Task: estimate the r2SCAN result for Ca2RhPtZn (Imm2).
Answer: shear modulus 35.4 GPa, Young's modulus 93.3 GPa, Poisson ratio 0.32, density 7.20 g/cm³, hydrostatic bulk modulus 82.9 GPa and universal anisotropy index 0.53

Task: estimate the r2SCAN result for tetragonal intermetallic Sc₄Ni₃Al₁₆ (P4/mmm).
Answer: shear modulus 68.6 GPa, Young's modulus 169 GPa, Poisson ratio 0.23, density 3.50 g/cm³, hydrostatic bulk modulus 105 GPa and universal anisotropy index 0.28

Q: What does r2SCAN give for tetragonal SrPtSn₂Si (strontium platinum tin silicide) (I4mm)?
A: The shear modulus is 36.4 GPa, the Young's modulus is 94.6 GPa, the Poisson ratio is 0.30, the density is 7.78 g/cm³, the hydrostatic bulk modulus is 78.4 GPa and the universal anisotropy index is 0.09.

Q: What does r²SCAN+U give for tetragonal Sr₅Cu₂O₈ (strontium copper oxide) (I4/mmm)?
A: The shear modulus is 48 GPa and the Young's modulus is 125 GPa.

Q: What does r2SCAN give for cubic intermetallic MnRhPt₆ (Fm3̄m)?
A: The shear modulus is 88.8 GPa, the Young's modulus is 238 GPa, the Poisson ratio is 0.34, the density is 18.5 g/cm³, the hydrostatic bulk modulus is 250 GPa and the universal anisotropy index is 0.24.

Task: estimate the r2SCAN result for tetragonal GaAs (gallium arsenide) (I4/mmm).
Answer: shear modulus 21 GPa and Young's modulus 56 GPa
Experiment gives GaAs (phase not stated) a shear modulus of 46.6 GPa (isotropic average). Experiment gives GaAs (zincblende, F-43m) a Young's modulus of 120 GPa.

Q: What does r2SCAN give for rhombohedral Hf₃YKCN₄ (R3m)?
A: The shear modulus is 98 GPa and the Young's modulus is 243 GPa.

Task: estimate the r2SCAN result for Pt3Cu3In2 (Pmmm).
Answer: shear modulus 61.6 GPa, Young's modulus 165 GPa, Poisson ratio 0.34, density 13.9 g/cm³, hydrostatic bulk modulus 173 GPa and universal anisotropy index 0.41

Q: What does r2SCAN give for rhombohedral Ba₃CaIrO₆ (barium calcium iridium oxide) (R3̄c)?
A: The shear modulus is 48.7 GPa, the Young's modulus is 126 GPa, the Poisson ratio is 0.30, the density is 6.90 g/cm³, the hydrostatic bulk modulus is 104 GPa and the universal anisotropy index is 0.17.

Q: What does r²SCAN+rVV10 give for Nd5CuBi3 (P63/mcm)?
A: The shear modulus is 27.1 GPa, the Young's modulus is 71.1 GPa, the Poisson ratio is 0.31, the density is 9.05 g/cm³, the hydrostatic bulk modulus is 62.4 GPa and the universal anisotropy index is 0.18.

Q: What does r2SCAN give for orthorhombic intermetallic Ni₅Pd (Cmmm)?
A: The shear modulus is 91.8 GPa, the Young's modulus is 240 GPa, the Poisson ratio is 0.31, the density is 9.77 g/cm³, the hydrostatic bulk modulus is 209 GPa and the universal anisotropy index is 0.63.

Task: estimate the r2SCAN result for trigonal Cs₂NaRhH₆ (cesium sodium rhodium hydride) (P3̄m1).
Answer: shear modulus 7.3 GPa, Young's modulus 18.2 GPa, Poisson ratio 0.25, density 3.41 g/cm³, hydrostatic bulk modulus 11.8 GPa and universal anisotropy index 3.2

Q: What does r2SCAN give for Dy2Pd2Pb (P4/mbm)?
A: The shear modulus is 32.6 GPa, the Young's modulus is 87.4 GPa, the Poisson ratio is 0.34, the density is 11.2 g/cm³, the hydrostatic bulk modulus is 92.1 GPa and the universal anisotropy index is 0.06.

Q: What does r2SCAN give for hexagonal ZnO (zinc oxide) (P6₃mc)?
A: The shear modulus is 41.5 GPa, the Young's modulus is 114 GPa, the Poisson ratio is 0.37, the density is 5.73 g/cm³, the hydrostatic bulk modulus is 150 GPa and the universal anisotropy index is 0.24.
Experimentally, ZnO (phase not stated) has a density of 5606 kg/m³ (hexagonal). Experimentally, ZnO (wurtzite (B4), P63mc) has a bulk modulus of 136 GPa (powder, 300 K, high-pressure XRD). Experimentally, ZnO (wurtzite, P63mc) has a shear modulus of 43 GPa (single crystal, average computed from measured stiffnesses), a Young's modulus of 124 GPa and a Poisson's ratio of 0.35 (single crystal, average computed from measured stiffnesses).

Q: What does r2SCAN give for hexagonal intermetallic Cu₆GaSn (P6̄m2)?
A: The shear modulus is 49.4 GPa, the Young's modulus is 132 GPa, the Poisson ratio is 0.34, the density is 9.01 g/cm³, the hydrostatic bulk modulus is 135 GPa and the universal anisotropy index is 0.11.

Q: What does r²SCAN+rVV10 give for C9H12ClN (P-1)?
A: The shear modulus is 4.8 GPa, the Young's modulus is 12.8 GPa, the Poisson ratio is 0.33, the density is 1.29 g/cm³, the hydrostatic bulk modulus is 12.2 GPa and the universal anisotropy index is 2.4.

Task: estimate the r²SCAN+rVV10 result for Bi31MoAs16S32 (Pm).
Answer: shear modulus 22 GPa and Young's modulus 55 GPa

Q: What does r²SCAN+rVV10 give for Sr3Ge2O7 (I4/mmm)?
A: The shear modulus is 98 GPa and the Young's modulus is 244 GPa.

Q: What does r2SCAN give for CaZn2As2 (P-3m1)?
A: The shear modulus is 41 GPa and the Young's modulus is 102 GPa.

Q: What does r2SCAN give for orthorhombic intermetallic CaLaRhPt (Amm2)?
A: The shear modulus is 26.7 GPa, the Young's modulus is 71.6 GPa, the Poisson ratio is 0.34, the density is 8.51 g/cm³, the hydrostatic bulk modulus is 75.6 GPa and the universal anisotropy index is 0.17.

Q: What does r2SCAN give for tetragonal intermetallic La₂MnPt₃Ga₄ (P4̄m2)?
A: The shear modulus is 30.3 GPa, the Young's modulus is 83.3 GPa, the Poisson ratio is 0.38, the density is 10.1 g/cm³, the hydrostatic bulk modulus is 113 GPa and the universal anisotropy index is 0.61.

Task: estimate the r2SCAN result for hexagonal YCo₃B₂ (yttrium cobalt boride) (P6/mmm).
Answer: shear modulus 139 GPa and Young's modulus 340 GPa

Task: estimate the r2SCAN result for Mg2Ga5Al2 (P-1).
Answer: shear modulus 22.8 GPa, Young's modulus 60.2 GPa, Poisson ratio 0.32, density 4.43 g/cm³, hydrostatic bulk modulus 56.0 GPa and universal anisotropy index 0.67

Q: What does r²SCAN+rVV10 give for monoclinic ordered Hg₀.₅Cd₀.₅O (C2/m)?
A: The shear modulus is 23 GPa and the Young's modulus is 61 GPa.